r2SCAN+U gives Na3Ni2OsO6 (C2/m) an electrons per atom (filled shells, Ni 3d) of 8.2, a band centre from the valence band top (filled shells, Ni 3d) of -3.08 eV, an electrons per atom (filled shells, Os 5d) of 5.3, a band centre from the valence band top (filled shells, Os 5d) of -4.14 eV, an electrons per atom (filled shells, O 2p) of 5.1 and a band centre from the valence band top (filled shells, O 2p) of -3.46 eV. r²SCAN gives Ga2PtSr (Cmcm) a reflectance (450 nm) of 64 %, a reflectance (550 nm) of 60 %, a reflectance (633 nm) of 56 % and a reflectance (650 nm) of 57 %. HSE gives scheelite-type CrTbO4 (remark: 4f moments left out) a sizes of the largest moments within atomic spheres (Cr) of 0.80 μB. As measured, CrTbO4 (I41/a) has an ordered moment of 1.089 μB (for Cr, 2 K, neutron powder diffraction). r²SCAN predicts that Sn2AlNb5 (I4/mcm) has a unscreened plasma energy of free electrons of 2.96 eV, a least unscreened plasma energy over polarisations of 2.54 eV, a lowest plasmon of 19.56 eV, a sunlight absorbed by an opaque piece of 42 %, a daylight through a 10 nm film of 21 % and a width of hyperbolic range of 0.00 eV. r²SCAN gives H_i in ordered Hf0.375Zr0.625N (R-3m) a binding energy of one added H atom of -1.26 eV, a volume that one added H atom takes up of 3.1 Å³ and a change of the cell's net moment with one H atom added of 0.00 μB. r2SCAN+rVV10 with HSE06 band edges gives P42/mnm TiO2(100) on I-43m Ca4Al6O13(100) a valence offset (film less substrate) of -0.80 eV and a conduction offset (film less substrate) of -3.02 eV. GGA-PBEsol gives beta-Ni2P2O7 (remark: not the ground state) a volume of 10 Å³/atom. Experiment gives Ni2P2O7 (P21/c) a volume of 10.71 Å³/atom (diffraction). r2SCAN+U predicts that Sr2VO9P2 (Cc) has an elastic constant (C11) of 204 GPa, an elastic constant (C12) of 58.9 GPa, an elastic constant (C13) of 77.6 GPa, an elastic constant (C22) of 236 GPa, an elastic constant (C23) of 64.7 GPa and an elastic constant (C33) of 134 GPa. r²SCAN gives ordered Mo0.25W0.75 (Immm) (+1% (010) biaxial strain) a lattice constant a of 3.195 Å, a lattice constant b of 4.439 Å, a lattice constant c of 9.043 Å, a density of 16.77 g/cm³, a mean distance to the nearest neighbour of 2.735 Å and a shortest distance from Mo to its first shell of neighbours of 2.735 Å. r²SCAN gives amorphous cobalt-iron-boron-phosphorus alloy (42 at.% Co, 39 at.% Fe, 10 at.% B and 9 at.% P) (remark: a learned potential made the glass) a density of 7.72 g/cm³. r2SCAN with spin–orbit coupling predicts that hole carriers in SnNiTh (F-43m) (remark: The undoped crystal's own electrons and holes change the coefficient by 10 μV/K or more up to 10¹⁹ per cm³ at 300 K, up to 10²⁰ at 600 K and up to 10²⁰ at 900 K, and the second set's often at heavier doping and lower temperature too. Those values, of which some even have their sign reversed, hang on the gap, and on giving electrons and holes the same relaxation time. HSE06 gives these bands a gap of 0.20 eV) has a Seebeck coefficient at 300 K (doping 1e+18 per cm³) of 89 μV/K, a Seebeck coefficient at 300 K (doping 1e+19 per cm³) of 243 μV/K, a Seebeck coefficient at 300 K (doping 1e+20 per cm³) of 123 μV/K and a Seebeck coefficient at 300 K (doping 1e+21 per cm³) of 53 μV/K. r²SCAN gives NbPd15Zn4 (P4/mmm) a states at the Fermi level per eV per atom of its element (Nb 4d) of 0.84, a states at the Fermi level per eV per atom of its element (Pd 4d) of 0.89 and a states at the Fermi level per eV per atom of its element (Zn 3d) of 0.019. r²SCAN predicts that CrMnRh2 (P4/mmm) has a states at the Fermi level of 1.08 per eV per atom. r2SCAN and r2SCAN+rVV10 predicts that InSiTe3 (C2/m) has an electronic permittivity of 10.3, an ionic permittivity of 5.74, a refractive index of 3.21, a birefringence of 0.757, a reflectance below the gap of 0.275 and an electronic polarisability of 28.6 Å³ per formula unit. r²SCAN predicts that AuLaOSe (Cmme) has a distance to the next valence band of 0.72 eV. r2SCAN with HSE06 band edges gives Pt_Al in wurtzite AlN (P63mc) a transition level above valence band (0/-1) of 3.04 eV, a transition level below conduction band (0/-1) of 2.56 eV, a transition level above valence band (-1/-2) of 3.75 eV, a transition level below conduction band (-1/-2) of 1.85 eV, a transition level above valence band (-2/-3) of 4.38 eV and a transition level below conduction band (-2/-3) of 1.22 eV.